Q: What does r2SCAN+rVV10 give for orthorhombic Ba2 In1 Se5 Zr1 (space group Cmc2₁, no. 36)?
A: The avg. Bader vol. (Ba) is 26.7 Å³, the avg. Bader vol. (In) is 20.1 Å³, the avg. Bader vol. (Zr) is 16.0 Å³ and the avg. Bader vol. (Se) is 33.9 Å³.

Task: estimate the r2SCAN+D4 result for trigonal Hf1 Te2 (space group P-3c1, no. 165).
Answer: interlayer sliding barrier 0.18 meV Å⁻² and energy barrier for interlayer sliding at the more resistant gap if two exist 0.18 meV Å⁻²

Task: estimate the r2SCAN+rVV10 result for rhombohedral As1 Sc1 Te1 Y1 (space group R3m, no. 160).
Answer: atomic volume 24.7 Å3/atom

Task: estimate the HSE result for monoclinic Ca2 Gd1 O6 Ru1 (space group Pc, no. 7).
Answer: computed minimum direct band gap 2.89 eV

Q: What does r²SCAN give for monoclinic S1 Sc2 Se2 (space group C2/m, no. 12) (remark: without LO-TO splitting)?
A: The highest optical phonon frequency at Γ is 345 cm⁻¹.

Task: estimate the HSE result for tetragonal Au5 Cu1 (space group P4/mmm, no. 123).
Answer: lowest zone-center optical phonon frequency (negative if imaginary) 37.16 cm⁻¹

Task: estimate the r²SCAN result for trigonal Ba1 Hf1 O8 P2 (space group P-3, no. 147).
Answer: electron effective mass in the ab plane 1.9 m_e and electron mass parallel to the c-axis 2.1 m_e

Task: estimate the DD-r2SCANH result for hexagonal B1 Ba3 O3 P1 (space group P6₃/mmc, no. 194).
Answer: computed smallest direct gap 3.200 eV

Task: estimate the MACE-MPA-0 (machine-learned potential) result for rhombohedral La2 Mg1 O6 Ti1 (space group R-3, no. 148).
Answer: formation energy -3.42 eV/atom

Q: What does PBE0 give for monoclinic As1 Er2 O12 Tl1 W2 (space group C2/c, no. 15) (remark: 4f levels left out)?
A: The computed energy gap is 6.35 eV.

Q: What does r2SCAN+rVV10 give for a (0001)-oriented surface of rhombohedral Ba2 Cl1 N1 (space group R-3m, no. 166) (top layer a half layer of Cl, then Ba, from the bulk band edges)?
A: The E_vac − E_CBM is 3.50 eV.

Q: What does r²SCAN give for orthorhombic Cu3 Ni5 (space group Cmmm, no. 65)?
A: The total magnetic moment per atom is 0.34 μB per atom.

Task: estimate the r2SCAN+SOC result for tetragonal Au2 La1 Si2 (space group I4/mmm, no. 139).
Answer: formation energy -0.72 eV/atom

Task: estimate the r2SCAN+rVV10 result for rhombohedral Ag3 K3 Sb2 (space group R-3m, no. 166).
Answer: E above hull 0.0 meV/atom, cohesive energy per atom 2.63 eV/atom, crystal density 4.72 g/cm^3 and E_form (SOC) -0.397 eV/atom

Task: estimate the r²SCAN result for monoclinic K1 Nb1 O8 P2 (space group P2₁/c, no. 14).
Answer: distance between the nearest phosphorus and oxygen atoms 1.48 Å, distance between the nearest niobium and oxygen atoms 1.72 Å and distance between the nearest potassium and oxygen atoms 2.61 Å

Q: What does r2SCAN+rVV10 give for Sc3BiSb2 (space group Immm)?
A: The elastic shear modulus is 40.2 GPa, the Young's modulus E is 101 GPa, the Poisson ratio (ν) is 0.26, the crystal density is 6.33 g/cm^3, the bulk modulus under hydrostatic loading is 70.2 GPa and the A^U is 1.1.

Q: What does r²SCAN give for orthorhombic Ba1 Ge2 O5 (space group Cmce, no. 64) (T/K = 300)?
A: The force from third-order IFCs as % of that from second-order IFCs at classical thermal displacements is 14, the % of heat-carrying phonon scattering from 4ph processes is 5 and the 100 × κ_C/(κ_P + κ_C) is 7.

Task: estimate the r2SCAN+D3(BJ) result for the (001) surface of PtPd2Cu (space group Cmcm) (9.6 Å film) (remark: doubtful).
Answer: density of states within about 0.2 eV of the Fermi energy 1.347 states/eV per atom

Task: estimate the r²SCAN result for a neutral Rh monovacancy in monoclinic Rh1 Ru1 S4 (space group P2₁/c, no. 14) (rhodium chemical potential at its upper limit).
Answer: unrelaxed defect formation energy 0.61 eV and Δμ_tot 2.1 Bohr magnetons

Task: estimate the r2SCAN+rVV10 result for tetragonal Bi1 In2 Se4 (space group I4/m, no. 87).
Answer: elastic shear modulus 14.8 GPa, Young's modulus E 36.4 GPa, Poisson ratio (ν) 0.23, crystal density 6.03 g/cm^3, bulk modulus under hydrostatic loading 21.6 GPa and A^U 1.3

Task: estimate the r²SCAN result for monoclinic Ag3 Al1 La2 (space group Cm, no. 8).
Answer: density of states within about 0.2 eV of the Fermi energy 0.700 states/eV per atom, intraband plasma frequency ω_p (isotropic average) 2.827 eV and direction-averaged resistivity scaling figure of merit (ρ_0λ) 24.05 10⁻¹⁶ Ω m²

Task: estimate the r2SCAN+rVV10 result for triclinic Ga1 Se2 (space group P1, no. 1).
Answer: vibrational free energy at 50 K 28 meV/atom, vibrational free energy at 100 K 22 meV/atom, vibrational free energy at 298 K -34 meV/atom, vibrational free energy at 600 K -181 meV/atom and vibrational free energy at 1000 K -435 meV/atom

Q: What does r²SCAN give for tetragonal Ca4 O1 P2 (space group I4/mmm, no. 139)?
A: The ε_s is 25.1.

Task: estimate the HISS result for Cu3IrIn8 (space group Pm-3m) (remark: doubtful).
Answer: density of states within about 0.4 eV of the Fermi energy 0.343 states/eV per atom

Task: estimate the r²SCAN result for rhombohedral Ge8 Li1 Mg3 (space group R-3m, no. 166).
Answer: crystal density 4.476 g/cm^3, average distance from each atom to its closest neighbor 2.617 Å, a-axis length 7.854 Å, c-axis lattice parameter 13.77 Å and average distance from the Li site to its 8 nearest neighbors 2.830 Å

Task: estimate the PBEsol+DMFT result for tetragonal Fe1 O6 Pb2 Ta1 (space group P4/mmm, no. 123) (-2.4% (110) biaxial strain) (remark: not the ground state).
Answer: maximum long-time d-shell magnetic moment in the paramagnetic phase 4.634 Bohr magnetons and largest instantaneous d-shell moment m_inst 4.667 Bohr magnetons

Q: What does HSE give for orthorhombic O4 Ta1 Y1 (space group Cmc2₁, no. 36)?
A: The formation energy is -3.33 eV/atom.
Measurements on O4 Ta1 Y1 (M' monoclinic, P2/c) find a formation enthalpy of -2067 kJ/mol, or -3.571 eV/atom (powder, 298 K, oxide melt solution calorimetry with literature oxide enthalpies).

Task: estimate the r2SCAN+rVV10 with HSE06 band edges result for interstitial O in NbOF3 (space group Cmcm).
Answer: ZPL energy for electron capture by the +1 charge state 2.15 eV, structural relaxation energy after a defect of charge +1 captures an electron 1.69 eV, mean phonon energy ħω for electron capture at q = +1 70 meV, lower limit of the Huang-Rhys parameter for electron capture at q = +1 24.3 and classical nonradiative multiphonon (NMP) barrier for electron capture in charge state +1 0.03 eV

Task: estimate the r²SCAN result for tetragonal Mg2 Sn5 (space group P4/mbm, no. 127).
Answer: formation energy 0.01 eV/atom

Q: What does PBEsol+DMFT give for rhombohedral Bi1 F6 Mn1 (space group R-3, no. 148) (in the BiRuF₆ lattice)?
A: The maximum long-time d-shell magnetic moment in the paramagnetic phase is 3.909 Bohr magnetons and the largest instantaneous d-shell moment m_inst is 3.955 Bohr magnetons.

Task: estimate the HSE result for a (100) thin film of Fe2 Ni5 Pt2 (~12 Å thick, indexed on the ordered crystal's axes).
Answer: E_vac − E_F 4.37 eV

Task: estimate the r2SCAN shifted to the HSE06 gap result for trigonal Ca2 Ge2 K2 O7 (space group P-31m, no. 162).
Answer: refractive index in the long-wavelength limit 1.70, clamped-ion dielectric permittivity ε(∞) 2.91, real part of the complex refractive index at 589 nm 1.72, Δn(λ → ∞) 0.035, double refraction for 589 nm light 0.037 and Abbe number (ν_d) 50